Simulation summary

Compound & Symmetry & Case & Functional & Atomic volume [Å³ per atom] & observed \\
\hline
Fe1 Ga2 Ni1 & P4/mmm, tetragonal & - & r²SCAN & 12.2 & - \\
BaBr3 & P21/m & - & r2SCAN+rVV10 & 32.7 & - \\
Al3 Co3 Ta1 Ti1 & Pmm2, orthorhombic & - & MACE-MPA-0 (machine-learned potential) & 13.7 & - \\
HfBeB & P-6m2 & - & r²SCAN & 11.2 & - \\
GaGeSi2N5 & Cm & - & r²SCAN & 11.5 & - \\
Ga2 Rh1 V5 & P-4m2, tetragonal & - & DFT-LDA & 12.8 & - \\
P1 S2 Se3 Y6 & C2/m, monoclinic & - & GGA-PBEsol & 22.0 & - \\
In2 La1 O6 Y1 & Pmn21, orthorhombic & - & SevenNet-0 (machine-learned potential) & 14.0 & - \\
As1 Au1 Se2 Y4 & P2/m, monoclinic & +0.8% strain applied along the [010] axis & GGA-PBEsol & 23.8 & - \\
B2 C2 La1 & P4/mbm, tetragonal & - & r²SCAN & 11.6 & volume 11.55 Å³/atom (diffraction) \\
CeNdOsI & R3m & - & r2SCAN+rVV10 & 29.1 & - \\
Cs1 O6 Sc1 Se2 & P63, hexagonal & - & r2SCAN+rVV10 & 16.9 & Cs1 O6 Sc1 Se2 (Pnma): volume 17.12 Å³/atom (298 K, diffraction) \\
Ga2 O8 Si2 Sr1 & P21/c, monoclinic & - & r²SCAN & 13.8 & Ga2 O8 Si2 Sr1 (C2/c): volume 13.97 Å³/atom (diffraction) \\
β-Na2S2 & - & - & optB88-vdW & 21.9 & Na2S2 (R-3m): volume 26.23 Å³/atom (diffraction) \\
NiAs-type AlAs & P63/mmc & - & r²SCAN & 18.1 & AlAs (F-43m): volume 22.67 Å³/atom (diffraction) \\
Sc5PdPt4 & P4/mmm & - & r²SCAN & 17.8 & - \\